First-principles data

BeP2 [No. 14] (under 2.5 GPa) was studied in HSE06, where its maximum distance from Be to its first-shell neighbors equals 2.200 Å and its change in cell volume equals -2.656 %.
SrGeF6 [No. 148] was studied in r2SCAN, where its C11 equals 25.3 GPa, its C12 equals -4.7 GPa, its C13 equals 9.2 GPa, its C33 equals 39.8 GPa, its C44 equals 25.6 GPa and its C14 equals -11.3 GPa.
R-3m PtCoO2(01-12) on C2/m Ga2O3(100) was studied in r2SCAN+rVV10 (remark: this method failed a lab check: work of separation), where its work of separation per unit area equals 1.63 J/m².
Ba3TlBr [P21/m] was studied in r2SCAN+rVV10, where its magnetization M equals 0.09 μB per atom.
Sr3Ag3Au2 [No. 63] was studied in r2SCAN, where its spectral width of the hyperbolic regime equals 0.00 eV and its average interband contribution to Im(ε) in the 800–2500 nm range equals 31.
KTlGeSeS2 [No. 2] was studied in r2SCAN with spin–orbit coupling, where its valence-band spin-splitting energy equals 0.00 meV, its valence-band spin-splitting coefficient α equals 0.00 eV Å, its conduction-electron spin splitting equals 0.00 meV and its k-linear conduction-band spin-splitting coefficient equals 0.00 eV Å.
Within EAM (force field), TiCu2 [No. 191] is found to have an atomic volume of 14.0 Å³/atom.
Within r2SCAN, Y3Zn2In [No. 123] is found to have an In quadrupolar coupling constant CQ (absolute value) of 174 MHz and an In NQR frequency ν_NQR (highest line) of 29.0 MHz.
Within r2SCAN, Ba3PtAg [No. 65] is found to have a daylight transmission at 10 nm thickness of 59 %, a spectral width of the hyperbolic regime of 0.00 eV and an average interband contribution to Im(ε) in the 800–2500 nm range of 27.
Within LDA, ZrRhAl2 [P4/mmm] is found to have an atomic volume of 15.8 Å³/atom.
wurtzite GaN was studied in PBEsol, where its minimum optical phonon frequency ω_min at the Γ point (imaginary modes negative) equals 136.4 cm-1, its average electronic part of the relative permittivity equals 5.905, its mean κ_lat (T = 300 K) equals 224.1 W m-1 K-1, its κph(300 K) perpendicular to the c axis equals 226.7 W m-1 K-1, its lattice thermal conductivity in the c direction at 300 K equals 219.0 W m-1 K-1 and its average lattice thermal conductivity of the isotopically pure crystal at 300 K equals 304.4 W m-1 K-1. Measurements on it find an electronic permittivity of 5.35 (wurtzite, high-frequency), a thermal conductivity of 210 W/(m K) (300 K), a thermal conductivity of 2 W/(cm K) (single crystal, 1e+18 carriers per cm³, in the basal plane, 298 K, n-type, laser flash) and a thermal conductivity of 200 W/(m K) (along c).
Tl2CaMnBr6 [No. 148] was studied in r2SCAN+U+rVV10 shifted to the HSE06 gap, where its n(E ⊥ c) at 589 nm equals 2.07 and its RI at 589 nm (along c) equals 2.03.
Within r2SCAN+rVV10, Y8As3PTe4 [R-3m] is found to have an Y 4d partial density of states at the Fermi level per eV per Y atom of 0.67, an As 4s partial density of states at the Fermi level per eV per As atom of 0.004, an As 4p partial density of states at the Fermi level per eV per As atom of 0.073, a P 3p partial density of states at the Fermi level per eV per P atom of 0.062, a Te 5s partial density of states at the Fermi level per eV per Te atom of 0.005 and a Te 5p partial density of states at the Fermi level per eV per Te atom of 0.091.
Within HSE12s, Ga5N2As2Sb [No. 160] ((0001) biaxial strain, ε = +2%) is found to have a strain energy per atom of 8.117 meV atom⁻¹ and an average in-plane stress (tensile positive) of 3.305 GPa.
Within r2SCAN with HSE06 band edges, La substituting for C in beta-SiC (optimal growth conditions for forming the defect) (remark: further charges may be stable) is found to have an energy of formation for net charge +3 with the electron chemical potential at the VBM of 8.06 eV, an energy of formation for net charge +2 with the electron chemical potential at the VBM of 9.07 eV, an energy of formation for net charge +1 with the electron chemical potential at the VBM of 10.94 eV, an energy of formation for net charge 0 with the electron chemical potential at the VBM of 12.84 eV and an energy of formation for net charge -1 with the electron chemical potential at the VBM of 15.46 eV.
Ca2Pt7AlP3 [No. 119] was studied in r2SCAN, where its density of states at the Fermi level with spin-orbit coupling equals 0.29 per eV per atom and its atomisation energy per atom including spin-orbit effects equals 5.13 eV per atom.
Within r2SCAN+U, BaZnTiF7 [No. 14] is found to have a valence band edge splitting ΔEv between spin channels of 3.16 eV and an absolute difference between majority- and minority-spin CBM energies of 0.65 eV.
Na3Sc2TiS6 [No. 12] was studied in r2SCAN shifted to the HSE06 gap, where its theoretical offset of the absorption onset above the band gap equals 0.17 eV, its direct optical absorption onset E_onset at 10 μm⁻¹ equals 2.78 eV, its optical absorption coefficient for vertical transitions at a wavelength of 589 nm equals 0.99 per μm and its ideal solar cell efficiency η (thickness L = 0.5 μm, direct absorption) equals 18.6 %.
Within a learned potential, amorphous Si87Sc13 oxynitride with 23% N is found to have a density of 2.620 g cm⁻³, an atomic number density of 75.410 atoms/nm³ and a mean cation coordination number of 4.171.
Within r2SCAN, Mg3Rh4Al [No. 123] is found to have a g(EF) of 0.39 per eV per atom.
EuFe2As2 [No. 139] was studied in r2SCAN+U, where its Weiss temperature equals -169 K.
Within r2SCAN+rVV10, Rb3Ca2NpS6 [No. 12] is found to have a b-axis electron effective mass of 3.3 m0, a me* (4° from [100]) of 4.0 m0 and an electron effective mass at 4° from the normal to the ab plane of 7.9 m0.
Within r2SCAN, the (100) surface of spinel ZnIn2O4 [Fd-3m] (ending in half a plane of Zn over In2O4) is found to have an outward displacement of the outermost Zn atoms relative to the slab centre of -0.87 Å.
Within HSE06, hole transport in Ge3Si2O(PO4)6 [No. 163] (remark: The holes are so heavy that they may hop rather than move in bands, which the calculation assumes) is found to have a Seebeck coefficient α for a doping density of 1e+18/cm³ at 300 K of 730 μV/K, a Seebeck coefficient α for a doping density of 1e+19/cm³ at 300 K of 531 μV/K and a Seebeck coefficient α for a doping density of 1e+20/cm³ at 300 K of 333 μV/K.